First-principles data

DFT-r2SCAN run on La2Pt4Ga5 (Fmmm, orthorhombic) finished: worst-axis resistivity scaling figure of merit ρ0 × λ = 43.8 ×10⁻¹⁶ Ω m²
HSE06 + SOC run on K2NaInAs2 (Ibam, orthorhombic) finished: 900 K intrinsic carrier concentration = 9.7e+15 cm⁻³
DFT-PBEsol run on YRh2PtB (P2/m, monoclinic), La at the Y position (La_Y), 1/6 substitution finished: substitution energy E_sub = 0.58 eV
PBEsol+D3(BJ)-ATM run on CaOF (C2/m) finished: average volume per atom = 12.6 Å³/atom
r2SCAN+U run on Na3GaCr2O6 (C2/m, monoclinic) finished: net spin moment = 0.00 μB/atom
r2SCAN+rVV10 run on Na3Ce3SnS8 (R-3m, rhombohedral) finished: N(EF) including spin-orbit coupling = 0.72 per eV per atom
DFT-r2SCAN run on Rb3Sm2YO6 (C2/m, monoclinic) (remark: 4f levels left out) finished: ΔE_hull = 2 meV per atom, ρ = 5.77 g/cm³
LDA+U run on Ba2Sc3GaO8 (P3, trigonal) (remark: doubtful) finished: directional harmonic mean hole mass ⟨1/mh*⟩⁻¹ = 4.393 m₀
HSE12s run on Mg2HfS3O (Cm, monoclinic) finished: aggregate shear-wave velocity VS = 2.587 km/s, Debye characteristic temperature from elastic data = 309.3 K
a Pourbaix diagram (r2SCAN, with tabulated energies of ions and oxides) run on Li2CaLuMgAlN4 (P21/c, monoclinic), pH: 7 finished: Pourbaix decomposition energy at pH 7 and 1.23 V = 3.30 eV per atom, fraction of atoms, not counting oxygen and hydrogen, that pass into solution or the gas phase at pH 7 and a potential of 1.23 V = 90 %
revPBE+D3 run on Cs2AgBiCl6 double perovskite finished: ΔEf = -1.48 eV per atom
RPBE run on ZrPt2Sn3 (P-4m2), (001) surface (remark: on (001), next to Pt) finished: RPBE activation energy for H2 dissociation from the gas phase = 0.31 eV, transition-state energy ETS for dissociative adsorption of H2 with the RPBE functional = 0.31 eV, DFT-RPBE energy of side-by-side H2 dissociation products = 0.20 eV
DFT-r2SCAN run on AlTlBi2 (I-42d, tetragonal) (remark: without LO-TO splitting) finished: maximum zone-center phonon frequency (no LO-TO splitting) = 275 cm^-1
the RPA on formation and cohesion (on r2SCAN's orbitals) run on NbAu8 (I4/mmm, tetragonal) finished: cohesive energy E_coh from ACFDT-RPA = 3.65 eV per atom, formation energy in the random phase approximation = 0.047 eV per atom
r2SCAN+rVV10 run on PdIn2SiSe6 (P-1) finished: average volume per atom = 26.1 Å³/atom
DFT-r2SCAN run on CoPt3 (Cmmm) finished: ΔEf = -0.11 eV per atom